Simulation summary

At the r²SCAN+rVV10 level, tetragonal LaRhSb in I41md, No. 109 shows a V/N of 24.9 Å^3/atom.

According to r²SCAN+rVV10, Fd-3m MgAl2O4(111) on C2/c Nb2O5(100) has a work of separation of 2.70 J/m2, a shortest nearest-neighbour distance across the interface of 1.89 Å and an interface dipole of -3.79 eV.

According to r2SCAN, cubic TaMn in Pm-3m, No. 221 has a Ta 5d PDOS at E_F (states/eV/Ta atom) of 0.12 and a Mn 3d PDOS at E_F (states/eV/Mn atom) of 0.19.

At the r2SCAN level, tetragonal Li2Zr2CoIrSn2 in P-4m2, No. 115 shows an energy above the convex hull of 8 meV per atom, a crystal binding energy relative to isolated atoms of 4.76 eV atom⁻¹, a ρ_calc of 8.81 g cm⁻³ and a formation energy E_f calculated with spin–orbit coupling (SOC) of -0.640 eV atom⁻¹.

At the r2SCAN level, K2ScCrS4 in P2/m shows a mean Cr spin magnetic moment including the spin polarization it induces of 3 Bohr magnetons.

At the r2SCAN level, monoclinic Zr2NiGeSi in C2/m, No. 12 shows an elastic tensor component C11 of 267 GPa, an elastic tensor component C12 of 119 GPa, an elastic tensor component C13 of 79.7 GPa, an elastic tensor component C22 of 238 GPa, an elastic tensor component C23 of 121 GPa and an elastic tensor component C33 of 271 GPa.

At the r2SCAN level, La5Mg4In4 in I4/m shows an absolute value of the nuclear quadrupole coupling constant of indium of 127 MHz and a highest NQR transition frequency for In of 20.2 MHz.

According to HSE06+D3(BJ), In3Ga3SSe5 in Cm (remark: without LO-TO splitting) has an ω_max(Γ) of 330 cm^-1.

At the r²SCAN with HSE06 band edges level, a substitutional lithium impurity at the indium site in rhombohedral IGZO (ZnInGaO4) in R3m, No. 160 shows a PL FWHM (300 K, electron capture, initial charge -1) of 0.59 eV.

At the r²SCAN+rVV10 level, the cementite-type Cr3C(001)/orthorhombic AlInN2(010) [wurtzite (10-10)] interface shows a shortest nearest-neighbour distance across the interface of 1.80 Å and an interface dipole of 0.53 eV.

According to GAM, La3BiO3 in C2/m has a V/N of 23.6 Å^3/atom.

According to r2SCAN, Ba2Sr3InAl5 in P-6m2 has an absolute value of the nuclear quadrupole coupling constant of indium of 87.2 MHz and a highest NQR transition frequency for In of 14.5 MHz.

At the r2SCAN level, alpha-phosphorus(V) nitride in C2/c, No. 15 shows a spontaneous polarisation of 0.0 μC/cm2.

At the r²SCAN+rVV10 level, monoclinic Rb2Tl2Te3 in C2/m, No. 12 shows an Im ε_inter at ħω = 0.5 eV of 10, an Im ε_inter at ħω = 0.75 eV of 8.7, an Im ε_inter at ħω = 1 eV of 9.6, an Im ε_inter at ħω = 1.25 eV of 13, an Im ε_inter at ħω = 1.5 eV of 13 and an Im ε_inter at ħω = 2 eV of 3.8.

According to r²SCAN with HSE06 band edges, the aluminum self-interstitial in monoclinic Y4Al2O9 (remark: further charges may be stable) has a photoluminescence linewidth at 300 K for recombination of a valence-band hole with the defect in charge state 0 of 0.71 eV.

At the r2SCAN level, the Au–In exchange defect in fluorite-type AuIn2 (charge: 0) shows a formation energy of a close antisite pair of 1.36 eV.

At the r²SCAN+rVV10 level, defect chalcopyrite CdGa2Se4 in I-4 shows a shear modulus of 21.5 GPa, a Young's modulus E of 54.8 GPa, a transverse contraction ratio of 0.28, a ρ_calc of 5.28 g cm⁻³, a K of 41.0 GPa and an A_U of 1.2. In experiments on CdGa2Se4 (I-4), the density is 5.32 g/cm³ (defect chalcopyrite) and the bulk modulus is 41.5 GPa (experimental value quoted from Grzechnik et al.).

According to r2SCAN, tetragonal SrAg2Si2 in I4/mmm, No. 139 has a plasma frequency of 5.39 eV, an rms band velocity at the Fermi level of 9.05 ×10⁵ m/s, a ρ_0 × λ of 15.5 ×10⁻¹⁶ Ω m², a lowest plasma frequency ω_p of 5.04 eV, a maximum plasma frequency of 6.03 eV and a product of bulk resistivity and mean free path (ρ_0λ) along the optimal axis of 12.6 ×10⁻¹⁶ Ω m².

According to RPBE, rock salt strontium monoselenide has an elastic tensor component C33 of 80.3 GPa, an elastic tensor component C44 of 21.0 GPa and an elastic tensor component C66 of 21.0 GPa.

At the r²SCAN+U level, tetragonal Ca2Mn2Si3O12 in I41/acd, No. 142 shows a calculated lowest direct bandgap of 1.94 eV.

According to r2SCAN, rhombohedral YHf2Ni9 in R-3m, No. 166 has a mean Y Bader volume of 13.8 Å³, a mean Hf Bader volume of 13.6 Å³ and a mean Ni Bader volume of 13.1 Å³.

According to r²SCAN+rVV10, rhombohedral KPaSb2 in R-3m, No. 166 has an energy above the convex hull of 15 meV per atom, a crystal binding energy relative to isolated atoms of 3.94 eV atom⁻¹, a ρ_calc of 6.01 g cm⁻³ and a formation energy E_f calculated with spin–orbit coupling (SOC) of -0.629 eV atom⁻¹.

According to r2SCAN, trigonal SrSbAsO6 in P312, No. 149 ([1-100]–[0001] shear strain: +3%) has a photon energy at which the absorption coefficient reaches 10 μm⁻¹ of 4.904 eV, a power reflection coefficient at 589 nm of 9.092 %, a n(589 nm) of 1.863, an optical extinction coefficient at a wavelength of 589 nm of 0.000, a n(193 nm) of 1.861 and an optical extinction coefficient at a wavelength of 193 nm of 0.539.

At the r²SCAN+rVV10 level, trigonal Ba6AgP2 in P-31m, No. 162 shows a calculated band gap of 0.00 eV.